Computed values

| crystal | symmetry | functional | result | experiment |
|---|---|---|---|---|
| Y2CBr2 | P3m1 | hybrid DFT (HSE06) | theoretical least direct gap 1.51 eV | - |
| K2WCl6 | I4/mmm | r2SCAN+rVV10 | theoretical least direct gap 0.22 eV | - |
| Ba2MnTcO6 | R-3m | r2SCAN+U | theoretical least direct gap 1.01 eV | - |
| cubic CaF$_{3}$K | - | DFT (r2SCAN) | theoretical least direct gap 7.28 eV | CaF3K (Pnma): band gap = 10.86 eV |
| Ba2YInSe5 | Cmc21 | hybrid DFT (HSE06) | theoretical least direct gap 2.04 eV | band gap = 2.31 eV (powder, diffuse reflectance) |
| ordered Cs$_{0.5}$Na$_{0.5}$I | P4/nmm, tetragonal | hybrid DFT (HSE06) | theoretical least direct gap 4.53 eV; density 3.45 g/cm³; energy above competing phases 41 meV/atom | - |
| Cd$_{3}$LaRbSe$_{5}$ | P3m1, trigonal | r2SCAN+rVV10 | theoretical least direct gap 1.61 eV | - |
| S$_{3}$SnTl$_{4}$ | P4/ncc, tetragonal | hybrid DFT (HSE06) | theoretical least direct gap 0.88 eV | - |
| BeC$_{4}$CdN$_{4}$S$_{4}$ | P2$_{1}$, monoclinic | DFT (r2SCAN) | theoretical least direct gap 4.17 eV | - |
| MoO$_{6}$Sc$_{2}$ | R3, rhombohedral | r2SCAN+rVV10 | theoretical least direct gap 3.25 eV | - |
| Th2(CN2)N2 | P63/mmc | hybrid DFT (HSE06) | theoretical least direct gap 3.13 eV; theoretical band gap with spin-orbit coupling 3.08 eV | - |